DFT-r2SCAN run on Al2 Ga1 La1 Pt1 (space group I4mm, No. 107) finished: shear modulus = 50.5 GPa, Young's modulus = 130 GPa, Poisson ratio = 0.28, density = 7.57 g/cm³, hydrostatic bulk modulus = 99.2 GPa, universal anisotropy index = 0.10
r²SCAN with HSE06 band edges run on BaLa2ZnO5 (space group I4/mcm), Eu on La's site finished: emission width at 300 K (hole capture at charge -1) = 0.53 eV
DFT-r2SCAN run on Al4 C15 Mg2 Ti18 (space group C2/m, No. 12) finished: volume = 12 Å³/atom
DFT-r2SCAN run on Ag2 Fe1 Ge1 Se4 (space group Pmn21, No. 31), (1 1 0) surface, terminated by Fe over Se finished: outer atoms move out from slab middle (Fe) = -0.93 Å
r²SCAN+rVV10 run on ordered Rb1.5Li0.5S (space group Ibam, No. 72) finished: nearest neighbours (Li–S) = 2.62 Å, nearest neighbours (Rb–S) = 3.21 Å
DFT-HSE06 run on Cu2 Ge1 S2 Se2 Zn1 (space group Pmn21, No. 31), Cr-for-Zn substitution finished: transition level above valence band (+1/0) = 0.04 eV, transition level below conduction band (+1/0) = 1.41 eV, transition level above valence band (0/-1) = 1.28 eV, transition level below conduction band (0/-1) = 0.17 eV
SevenNet-l3i5 (machine-learned potential) run on Cs1 I3 In1 (space group R-3, No. 148) finished: volume = 49 Å³/atom
RPA+ on HSE06's orbitals run on zircon-type ZrSiO4, migration of the C interstitial, q = +4 (remark: this method missed its lab check) finished: migration barrier (along [0 0 1]) = 2.23 eV
SevenNet-l3i5+D3(BJ) (machine-learned potential) run on C4H16Cl4FeN2 (space group P21/c) finished: volume = 11 Å³/atom; vs experiment: volume 11.92 Å³/atom (173 K, diffraction)
DFT-HSE06 run on Ca1 Ir3 Rh1 Sr1 (space group R-3m, No. 166) finished: density of states within about 0.4 eV of the Fermi level = 0.540 states/eV per atom
DFT-r2SCAN run on Pt2Cu3Ga (space group C2/c) finished: resistivity times mean free path along worst axis = 17.3 ×10⁻¹⁶ Ω m²
DFT-r2SCAN run on Ga1 Rh2 Zr1 (space group Fm-3m, No. 225) finished: absorption of a small sphere in water (400 to 700 nm) = 8.9 μm²/μm³, absorption of a small sphere in water (700 to 1350 nm) = 5.4 μm²/μm³
DFT-PBEsol run on AcCuOTe (space group P4/nmm) (remark: doubtful) finished: static dielectric constant = 18
DFT-r2SCAN run on ZrTiO4 (space group I-4m2) finished: volume = 13 Å³/atom
r²SCAN and r²SCAN+rVV10 run on Cd1 In4 P4 Se1 (space group R3m, No. 160) finished: largest Pockels coefficient = 3.67 pm/V, largest n3r = 101 pm/V, largest n3r over the permittivity along the field = 8.31 pm/V
DFT-r2SCAN run on In4 Pd2 Y5 (space group Pbam, No. 55), In_Pd–Pd_In double antisite, charge: 0 finished: energy to exchange two nearby atoms = 1.21 eV
DFT-PBEsol run on Ca1 Ge2 O6 Zn1 (space group R-3, No. 148) finished: elastic constant C33 = 174.4 GPa, elastic constant C44 = 31.28 GPa, Poisson's ratio (Hill average) = 0.284, longitudinal speed of sound in a polycrystal = 6.471 km/s, transverse speed of sound in a polycrystal = 3.553 km/s, elastic Debye temperature = 509.9 K
DFT-HSE06 run on Cu3 In1 O6 (space group Cmmm, No. 65) finished: free path beyond which half of the heat is carried at 300 K by the Boltzmann equation in HSE06 = 105.3 nm, share of the heat-carrying phonons' scattering that is by four-phonon collisions at 300 K by the Boltzmann equation in HSE06 = 12.3 %
r²SCAN+rVV10 with HSE06 band edges run on ordered Cd0.75Zn0.25Te (space group P-43m, No. 215), Zn on the Cd site, at the allowed chemical potentials that minimize its formation energy finished: formation energy with Fermi level at valence band top (charge 0) = 0.04 eV
r²SCAN+rVV10 run on Rb2Na2BaBi2 (space group R-3m) finished: field gradient Vzz (Bi) = 1.69 ×10²¹ V/m², field gradient's asymmetry (Bi) = 0.00, quadrupole coupling size (Bi) = 17.3 MHz, highest NQR line (Bi) = 2.88 MHz
DFT-r2SCAN run on Ca2 Ge4 Sr1 (space group Immm, No. 71) finished: quadrupole coupling size (Ca) = 0.453 MHz, highest NQR line (Ca) = 0.092 MHz
r²SCAN+rVV10 run on Ba2 Ca1 P2 (space group P21/c, No. 14) finished: isochoric specific heat at 298 K = 0.314 J/(g K)
DFT-r2SCAN run on Li7 Pt1 (space group Fm-3m, No. 225) finished: volume = 15 Å³/atom
DFT-r2SCAN run on Al1 Rh1 Ru1 Sc1 (space group Pmmm, No. 47) finished: mean interband ε2 from 800 to 2500 nm = 20